{"formula": "tetragonal Ti6FeNi", "sg": "#139", "xc": "DFT (r2SCAN)", "volume [Å³ per atom]": 15}
{"formula": "ScMg3Pd3", "sg": "R3m", "xc": "DFT (r2SCAN)", "states at the Fermi level [per eV per atom]": 0.33}
{"formula": "trigonal Sn3SSe2Te3", "sg": "#156", "xc": "rev-vdW-DF2", "formation energy [eV per atom]": -0.2}
{"formula": "tetragonal ordered Na2Se0.5S0.5", "sg": "#123", "xc": "DFT (r2SCAN)", "electron mass (in the ab plane) [m_e]": 0.30, "electron mass (along c) [m_e]": 0.29}
{"formula": "orthorhombic ordered Ga0.75Al0.25As0.25P0.75", "sg": "#25", "xc": "DFT-PBEsol", "lowest optical phonon at the zone centre (negative if imaginary) [cm⁻¹]": 87.64, "mean lattice thermal conductivity at 300 K [W/(m K)]": 38.29, "mean lattice thermal conductivity at 300 K with a single isotope of each element [W/(m K)]": 39.31}
{"formula": "cubic BeZn3Se4", "sg": "#215", "xc": "DFT (r2SCAN)", "volume [Å³ per atom]": 21}
{"formula": "monoclinic AuGaSe2", "sg": "#9", "case": "for T = 300 K", "xc": "r2SCAN+rVV10", "lattice thermal conductivity [W/(m K)]": 1.1, "isotopically pure lattice thermal conductivity [W/(m K)]": 1.2, "lattice thermal conductivity in 100 nm grains [W/(m K)]": 0.80, "lattice thermal diffusivity [mm²/s]": 0.69, "isochoric heat capacity [MJ/(m³ K)]": 1.66, "heat capacity weighted anharmonic linewidth percent of frequency": 5.2}
{"formula": "Ni3Pd3InSn", "sg": "Pm", "case": "+2% biaxial strain in the (010) plane", "xc": "PBEsol+DMFT", "largest lasting moment of a d shell in the paramagnet [μB]": 0.273, "largest instantaneous moment of a d shell [μB]": 1.010, "mass enhancement of the quasiparticles": 1.826}
{"formula": "tetragonal TiVFeRu", "sg": "#99", "xc": "DFT (r2SCAN)", "site moments (Ti) [μB]": -0.34, "site moments (V) [μB]": -0.66, "site moments (Fe) [μB]": 1.98, "site moments (Ru) [μB]": 0.16}
{"formula": "rhombohedral Na2HfCl6", "sg": "#148", "case": "(0001) facet", "xc": "HSE06, as a correction to r2SCAN+rVV10", "surface ionisation energy by HSE06 [eV]": 8.80}
{"formula": "trigonal Zr3CN2", "sg": "#164", "xc": "DFT (r2SCAN)", "states at the Fermi level [per eV per atom]": 0.30}
{"formula": "chalcopyrite AgAlSe2", "case": "-1.6% strain applied along the [110] axis", "xc": "PET-OMat-S (machine-learned potential)", "volume [Å³ per atom]": 25, "observed": "unstrained AgAlSe2 (I-42d): volume 23.83 Å³/atom (diffraction)"}
{"formula": "tetragonal Pr5B2C5", "sg": "#130", "case": "(101) facet, outermost layer C, subsurface 2 Pr", "xc": "DFT (r2SCAN)", "tensile surface stress averaged over directions [N/m]": 0.1}
{"formula": "orthorhombic LiBaCaCuO4", "sg": "#47", "case": "(1,1) superlattice", "xc": "DFT-PBEsol", "formation energy [eV per atom]": -2.0}
{"formula": "orthorhombic Y3Zn9In2", "sg": "#71", "xc": "DFT (r2SCAN)", "interband ε2 (0.5 eV)": 81, "interband ε2 (0.75 eV)": 57, "interband ε2 (1 eV)": 40, "interband ε2 (1.25 eV)": 31, "interband ε2 (1.5 eV)": 27, "interband ε2 (2 eV)": 19}
{"formula": "tetragonal ZrVBi", "sg": "#139", "xc": "hybrid DFT (HSE06)", "lowest optical phonon at the zone centre (negative if imaginary) [cm⁻¹]": 78.00}
{"formula": "RhCuTe4", "sg": "P2/m", "case": "at 8 GPa", "xc": "DFT (r2SCAN)", "remark": "without LO-TO splitting", "highest zone-center phonon frequency [cm⁻¹]": 230}
{"formula": "hexagonal Ti2ZnN", "sg": "#194", "xc": "SOGGA", "volume [Å³ per atom]": 13}
{"formula": "Pd5SnBi", "sg": "P4/mmm", "xc": "DFT (r2SCAN)", "absorption of a small sphere in water (400 to 700 nm) [μm²/μm³]": 19, "absorption of a small sphere in water (700 to 1350 nm) [μm²/μm³]": 4.1}
{"formula": "cubic Ba3AlO", "sg": "#221", "case": "(100) facet, outermost layer half a layer of Ba2O, subsurface BaAl", "xc": "r2SCAN+rVV10", "moment within spheres of topmost atoms (Al) [μB]": 0.35}
{"formula": "tetragonal ordered Zr0.75Ti0.25O2", "sg": "#121", "case": "(001) facet, outermost layer 2 O, subsurface ZrTi, from the bulk band edges", "xc": "DFT (r2SCAN)", "surface ionization energy [eV]": 7.9}
{"formula": "rhombohedral Ag2ZrCl6", "sg": "#148", "case": "+1% (0001) biaxial strain", "xc": "rVV10", "lowest optical phonon at the zone centre (negative if imaginary) [cm⁻¹]": 24.96}
{"formula": "monoclinic ordered Mg0.75Zn0.25O", "sg": "#8", "case": "Li-for-Mg substitution, 2a position with (x, y, z) = (0.25, 0, 0.92)", "xc": "r2SCAN with HSE06 band edges", "remark": "further charges may be stable", "transition level above valence band (0/-1) [eV]": 1.52, "transition level below conduction band (0/-1) [eV]": 2.80}
{"formula": "GeS2", "sg": "P42/nmc", "case": "F on S's site", "xc": "r2SCAN+rVV10 with HSE06 band edges", "unpaired electrons (charge +1)": 0.00, "unpaired electrons (charge 0)": 1, "unpaired electrons (charge -1)": 0.00}
{"formula": "tetragonal FeGaAl", "sg": "#107", "xc": "DFT (r2SCAN)", "field gradient Vzz (Al) [×10²¹ V/m²]": -0.61, "field gradient's asymmetry (Al)": 0.30, "quadrupole coupling size (Al) [MHz]": 2.15, "highest NQR line (Al) [MHz]": 0.635}
{"formula": "monoclinic Sr2RhSbO6", "sg": "#14", "case": "(010) facet, outermost layer 2 O, subsurface Sr, from the bulk band edges", "xc": "hybrid DFT (HSE06)", "surface electron affinity [eV]": 4.1}
{"formula": "ScGeBiTe4", "case": "sheet, +1.5% biaxial strain in its plane", "xc": "hybrid DFT (HSE06)", "computed smallest direct gap [eV]": 1.214, "hole mass (harmonic mean over directions) [m_e]": 0.505, "energy relative to the unstrained cell [meV/atom]": 3.281, "mean in-plane stress, positive in tension [N/m]": 1.591}
{"formula": "orthorhombic Ti4PdN2", "sg": "#63", "xc": "DFT (r2SCAN)", "field gradient Vzz (N) [×10²¹ V/m²]": -0.04, "field gradient's asymmetry (N)": 0.63, "quadrupole coupling size (N) [MHz]": 0.021, "highest NQR line (N) [MHz]": 0.019}
{"formula": "wurtzite AlP", "xc": "DFT (r2SCAN)", "volume [Å³ per atom]": 21}
{"formula": "triclinic LiTl2VBr6", "sg": "#2", "xc": "r2SCAN+U+rVV10", "sizes of spin moments (with spin-orbit coupling, V) [μB]": 1.84}
{"formula": "SrPt2CuAl", "sg": "I-4m2", "xc": "DFT (r2SCAN)", "states at the Fermi level per eV per atom of its element (Sr 4d)": 0.35, "states at the Fermi level per eV per atom of its element (Pt 5d)": 0.28, "states at the Fermi level per eV per atom of its element (Cu 3d)": 0.16, "states at the Fermi level per eV per atom of its element (Al 3p)": 0.52}
{"formula": "Li2Np3PuS6", "sg": "C2/m", "xc": "DFT (r2SCAN)", "formation energy [eV per atom]": -2.0}